compound, symmetry, case, theory, remark, result, expt.
"4H-SiC sample with 10^17.7 aluminum impurity atoms per cubic centimeter, grown at an anion share of 1 and a temperature of 1400 °C", -, -, HSE06 defect energies in mass action, -, log10 of the holes per cm³ 16.84; supersaturation -0.876 eV, -
Mo3CrN4, P-6m2, (0001) plane strained biaxially by +1.6%, SevenNet-0 (machine-learned potential), -, "energy relative to the unstrained cell 7.746 meV/atom; mean in-plane stress, positive in tension 7.176 GPa", -
Ce2Rh3Si, R-3m, -, r²SCAN, -, shear modulus 48 GPa; Young's modulus 131 GPa, -
Pd2CuAu, P3m1, -, PET-OMat-S (machine-learned potential), -, elastic constant C44 38.31 GPa; Poisson's ratio (Hill average) 0.372; longitudinal speed of sound in a polycrystal 4.011 km/s; transverse speed of sound in a polycrystal 1.813 km/s; elastic Debye temperature 245.6 K, -
WIBr2, Cmcm, -, r²SCAN+U+rVV10, -, formation energy -0.50 eV/atom, -
Na2Au3Si, R-3m, -, r²SCAN, -, formation energy -0.32 eV/atom, -
RbCdAuS2, Pcca, -, r²SCAN+rVV10, -, density 5.73 g/cm³; cohesive energy 3.26 eV/atom, -
GeS2, Pna21, -, r²SCAN, -, volume 24.0 Å³/atom, GeS2 (I-42d): volume = 22.88 Å³/atom (diffraction)
K3YBi2, P63mc, -, r²SCAN+rVV10, -, formation energy -0.56 eV/atom, -
SnSSe, P3m1, "free-standing 2D crystal, 2 layers thick", PBE+D3(BJ), -, surface ionization energy 5.99 eV, -
TiMoS5, Pmn21, -, RPBE, doubtful: it includes the strain energy of another functional's geometry, formation energy -0.38 eV/atom, -
SrRh2BeSi, I4mm, -, r²SCAN, -, density 6.12 g/cm³; cohesive energy 4.99 eV/atom; states at Fermi level 0.13 per eV per atom, -
WV6N7, R-3, -, PET-OMat-S (machine-learned potential), -, shear modulus (Hill average) 102.3 GPa; Young's modulus (Hill average) 273.4 GPa; elastic constant C11 424.8 GPa; elastic constant C12 201.8 GPa; elastic constant C13 213.7 GPa; elastic constant C33 401.4 GPa, -
cubic BaCl2, Fm-3m, -, the Bethe-Salpeter equation (on r²SCAN's bands), -, binding energy of the lowest singlet exciton by the Bethe-Salpeter equation 1.084 eV; height of the first bright exciton above the lowest singlet 452 meV; total oscillator strength of the first bright exciton 20.19 per nm³; best-polarised oscillator strength of the first bright exciton 20.2 per nm³; height of the lowest singlet exciton above the lowest triplet 175.9 meV, -
CsPb2RhO6, P-31m, -, r²SCAN+rVV10, -, shear modulus 25.6 GPa; Young's modulus 66.1 GPa, -
Mo2CGe, P-6m2, -, r²SCAN, -, lowest optical phonon at the zone centre (negative if imaginary) 182.2 cm⁻¹; resistivity from phonons at 300 K (in the basal plane) 32.49 μΩ cm; resistivity from phonons at 300 K (along c) 15.12 μΩ cm; electron-phonon coupling constant λ 0.359; electrons' mean free path at 300 K 6.787 nm, -